Calculated properties

Within PET-OMAD-S+D3(BJ) (machine-learned potential), ZnCdSe2 (P3m1) (1 + 1 superlattice) is found to have a direction-averaged lattice contribution to the thermal conductivity at 300 K of 4.899 W m-1 K-1, a κph(300 K) perpendicular to the c axis of 4.858 W m-1 K-1, a phonon thermal conductivity along the c-axis at 300 K of 4.981 W m-1 K-1 and an isotropic average of the lattice thermal conductivity tensor at 300 K in the absence of isotopic disorder of 4.996 W m-1 K-1.
Within PET-OMat-S (machine-learned potential), ScGaAlN₃ (#156) (under uniaxial strain of +1% in the [11̄00] direction) is found to have a direction-averaged lattice contribution to the thermal conductivity at 300 K of 5.908 W m-1 K-1, a κph(300 K) perpendicular to the c axis of 6.446 W m-1 K-1, a phonon thermal conductivity along the c-axis at 300 K of 4.832 W m-1 K-1 and an isotropic average of the lattice thermal conductivity tensor at 300 K in the absence of isotopic disorder of 5.919 W m-1 K-1.
Within PET-OMat-S (machine-learned potential), CaZrN₂ (#166) is found to have a direction-averaged lattice contribution to the thermal conductivity at 300 K of 9.674 W m-1 K-1, a κph(300 K) perpendicular to the c axis of 11.05 W m-1 K-1, a phonon thermal conductivity along the c-axis at 300 K of 6.929 W m-1 K-1 and an isotropic average of the lattice thermal conductivity tensor at 300 K in the absence of isotopic disorder of 9.871 W m-1 K-1.
wurtzite ZnS (P63mc) (+2.25% uniaxial strain along [1-100]) was studied in PET-OMat-S (machine-learned potential), where its direction-averaged lattice contribution to the thermal conductivity at 300 K equals 28.09 W m-1 K-1, its κph(300 K) perpendicular to the c axis equals 28.31 W m-1 K-1, its phonon thermal conductivity along the c-axis at 300 K equals 27.64 W m-1 K-1 and its isotropic average of the lattice thermal conductivity tensor at 300 K in the absence of isotopic disorder equals 30.13 W m-1 K-1. In experiments on unstrained ZnS (wurtzite, P63mc), the thermal conductivity is 27 W/(m K) (in the basal plane). In experiments on unstrained ZnS (zincblende, F-43m), the thermal conductivity is 0.264 W/(cm K) (273 K).
Within PET-MAD-S 1.6+D3(BJ) (machine-learned potential), tetradymite-type Bi₂Se₂Te is found to have a direction-averaged lattice contribution to the thermal conductivity at 300 K of 2.132 W m-1 K-1, a κph(300 K) perpendicular to the c axis of 2.649 W m-1 K-1, a phonon thermal conductivity along the c-axis at 300 K of 1.097 W m-1 K-1 and an isotropic average of the lattice thermal conductivity tensor at 300 K in the absence of isotopic disorder of 2.147 W m-1 K-1. Measurements on it find a thermal conductivity of 1.45 W/(m K) (total, n-type) and a thermal conductivity of 1.45 W/(m K) (n-type).
Within PET-OMAD-S (machine-learned potential), FeB₂ (#62) (pressure: 15 GPa) is found to have a direction-averaged lattice contribution to the thermal conductivity at 300 K of 59.74 W m-1 K-1 and an isotropic average of the lattice thermal conductivity tensor at 300 K in the absence of isotopic disorder of 62.00 W m-1 K-1.
Within r²SCAN, T2-MgAl₂C₂ is found to have a direction-averaged lattice contribution to the thermal conductivity at 300 K of 20.54 W m-1 K-1, a κph(300 K) perpendicular to the c axis of 23.17 W m-1 K-1, a phonon thermal conductivity along the c-axis at 300 K of 15.28 W m-1 K-1 and an isotropic average of the lattice thermal conductivity tensor at 300 K in the absence of isotopic disorder of 21.14 W m-1 K-1.
fluorite CdF₂ (#225) (under uniaxial strain of -1.5% in the [111] direction) was studied in GGA-PBEsol (remark: doubtful: two programs disagree under PBEsol), where its direction-averaged lattice contribution to the thermal conductivity at 300 K equals 3.791 W m-1 K-1, its κph(300 K) perpendicular to the c axis equals 3.714 W m-1 K-1, its phonon thermal conductivity along the c-axis at 300 K equals 3.945 W m-1 K-1 and its isotropic average of the lattice thermal conductivity tensor at 300 K in the absence of isotopic disorder equals 3.799 W m-1 K-1. When unstrained CdF2 (Fm-3m) is measured, the thermal conductivity is 4.4 W/(m K) (300 K, steady-state longitudinal heat flow) and the thermal conductivity is 4.3 W/(m K) (300 K).